ScGa2 (space group Imma); phonons alone in r2SCAN, at 300 K; electron mean free path λ at 300 K (r2SCAN): 5.7 nm
Ba3CuTe2O9 (space group P-3m1); r²SCAN; mean atomic volume: 14.3 A^3/atom
tetragonal intermetallic Sc2Bi (space group P4/nmm, tetragonal); r²SCAN; shear elastic modulus: 40.6 GPa; Young's modulus: 101 GPa; Poisson's ratio: 0.25; theoretical density: 6.74 g cm⁻³; bulk modulus: 67.8 GPa; universal anisotropy index A^U: 0.43
orthorhombic Y2CuO4 (yttrium copper oxide) (space group Cmce, orthorhombic); r2SCAN shifted to the HSE06 gap; index of refraction along a at a wavelength of 589 nm: 1.92; refractive index n along [010] at λ = 589 nm: 2.46; refractive index for 589 nm light polarised parallel to the c-axis: 2.47
orthorhombic intermetallic Cr2FeIr3 (space group Cmmm, orthorhombic); r2SCAN + spin-orbit coupling; MAE density: 3.91 MJ/m³
monoclinic Tl4ThTe4 (thallium thorium telluride) (space group C2/m, monoclinic); r2SCAN+rVV10; 5s-projected electron count per Te site in the occupied bands: 1.7; band center ε_5s − E_VBM of occupied Te states: -10.39 eV; 5p-projected electron count per Te site in the occupied bands: 4.4; band center ε_5p − E_VBM of occupied Te states: -1.76 eV
β-Al0.5In0.25Ga1.25O3/β-Ga1.5Al0.5O3 heterojunction on a (−201) β-Ga1.5Al0.5O3 substrate; a dielectric-dependent hybrid + spin-orbit coupling (remark: this method failed a lab check: barrier for holes); ΔE_v (first layer relative to the second layer): 0.233 eV
orthorhombic MnFeCo2Si2 (manganese iron cobalt silicide) (space group Pmc21, orthorhombic); GGA-PBEsol; E_f: -0.47 eV/atom
trigonal RbCaMn2Cl8 (rubidium calcium manganese chloride) (space group P-3, trigonal); r2SCAN+U+rVV10; volume magnetization μ_0M: 0.32 T; spin polarization at E_F: 100 %
trigonal BaGaIrO6 (barium gallium iridium oxide) (space group P312, trigonal); r²SCAN; 5p-projected electron count per Ba site in the occupied bands: 5.9; band center ε_5p − E_VBM of occupied Ba states: -10.81 eV; 4s-projected electron count per Ga site in the occupied bands: 0.5; band center ε_4s − E_VBM of occupied Ga states: -5.65 eV; 4p-projected electron count per Ga site in the occupied bands: 0.7; band center ε_4p − E_VBM of occupied Ga states: -4.24 eV
orthorhombic intermetallic MgCu2Au (space group Pmmn, orthorhombic); r²SCAN; shear elastic modulus: 34.7 GPa; Young's modulus: 94.6 GPa; Poisson's ratio: 0.36; theoretical density: 10 g cm⁻³; bulk modulus: 116 GPa; universal anisotropy index A^U: 1.0
rhombohedral ordered ZnTe0.25Se0.75 (space group R3m, rhombohedral), electrons as charge carriers; r2SCAN + spin-orbit coupling; 600 K Seebeck coefficient when doped to 1e+18 carriers per cubic centimeter: -323 uV/K; 600 K Seebeck coefficient when doped to 1e+19 carriers per cubic centimeter: -146 uV/K; 600 K Seebeck coefficient when doped to 1e+20 carriers per cubic centimeter: -46 uV/K
Ba3Sr2CaO6 (space group C2); HSE; mean atomic volume: 18.6 A^3/atom
tetragonal intermetallic Cr5Ir (space group P4/mmm, tetragonal), (110) surface plane, 8.0 Å slab; SOGGA (remark: doubtful); workfunction: 5.06 eV
hexagonal La3MgAlSe7 (lanthanum magnesium aluminum selenide) (space group P63, hexagonal), for T = 300 K; r2SCAN+rVV10; median mean free path Λ of thermal energy carriers: 39 nm; median group speed of heat-conducting phonon modes: 2.1 km/s; thermal-conductivity-weighted median phonon lifetime: 15 ps
ScTaS4 (space group P2/m); r2SCAN+rVV10 (remark: has imaginary modes; without LO-TO splitting); highest-frequency Γ mode without LO–TO splitting: 366 cm^-1
kesterite Cu2ZnSnSe4 (space group I-4), Ge substituting for Sn, 1 in 4; r²SCAN; substitution energy E_sub: 0.34 eV
monoclinic intermetallic LaCu2In2 (space group C2/m, monoclinic); GGA-PBEsol; E_f: -0.32 eV/atom
tetragonal ordered Sn0.8Ge0.2Se (space group I4, tetragonal); GGA-PBEsol; E_f: -0.40 eV/atom
triclinic Ti3Se5 (titanium selenide) (space group P-1, triclinic), neutral v_Ti (site 4 of 4), Ti-rich case, periodic cell with 32 atoms; r2SCAN-L (remark: doubtful: it includes the strain energy of another functional's geometry); E_f: 3.24 eV
orthorhombic Ba2SnGeSe5 (space group Cmc21, orthorhombic); r2SCAN+rVV10; ω_p: 1.52 eV; √⟨v_F²⟩: 3.23 ×10⁵ m/s; ρ·λ: 75.7 ×10⁻¹⁶ Ω m²; lowest plasma frequency ω_p: 1.21 eV; ω_p,max: 1.97 eV; electrical resistivity times electron mean free path (ρ·λ) for transport along the best axis: 48.0 ×10⁻¹⁶ Ω m²
LiFeF6 (space group R-3); PBEsol0; mean atomic volume: 11.6 A^3/atom
monoclinic ordered Mg0.5Hg0.5Se (space group Cm, monoclinic); N12; E_f: -0.59 eV/atom
NdP5 (space group P21/m), at 600 K; r²SCAN; third-order force as a percentage of the second-order force for classical thermal displacements: 23; four-phonon scattering as a percentage of all scattering of heat-carrying phonons: 7; 100 × κ_C/(κ_P + κ_C): 5
tetragonal ordered Hf0.2Zr0.8N (space group I4/m, tetragonal), (310) surface plane; r²SCAN; DFT-r2SCAN adsorption energy of atomic fluorine: -2.723 eV
chalcopyrite cadmium germanium diarsenide; r2SCANh; theoretical smallest direct band-gap energy E_g,dir: 0.58 eV; vs observed: band gap = 0.53 eV
monoclinic K2Ag2PuS4 (potassium silver plutonium sulfide) (space group C2/m, monoclinic); r²SCAN; average Bader volume per K atom: 21.5 Å^3; average Bader volume per Ag atom: 19.1 Å^3; average Bader volume per Pu atom: 18.9 Å^3; average Bader volume per S atom: 29.7 Å^3
triclinic Na2GaTiCl6 (sodium gallium titanium chloride) (space group P1, triclinic); r2SCAN+U+rVV10 shifted to the HSE06 gap; RI at 589 nm (almost normal to the bc plane): 1.89; n at 589 nm along the indicatrix axis 36° from the crystallographic c axis: 1.93; n (λ = 589 nm, E at 37° to b): 1.94
monoclinic La6Sb3P2Se (space group C2/m, monoclinic); r2SCAN+rVV10; E_f: -1.75 eV/atom
trigonal CaLaIrO6 (calcium lanthanum iridium oxide) (space group P-31c, trigonal); r²SCAN; net magnetization: 0.22 μB/atom
LiSmCu2P2 (space group P-3m1), holes; HSE; 300 K Seebeck coefficient when doped to 1e+18 carriers per cubic centimeter: -9 uV/K; 300 K Seebeck coefficient when doped to 1e+19 carriers per cubic centimeter: -8 uV/K; 300 K Seebeck coefficient when doped to 1e+20 carriers per cubic centimeter: -6 uV/K; 300 K Seebeck coefficient when doped to 1e+21 carriers per cubic centimeter: 23 uV/K
orthorhombic Mg3SSeTe (space group Imm2, orthorhombic); GGA-PBEsol; ε_s: 7.5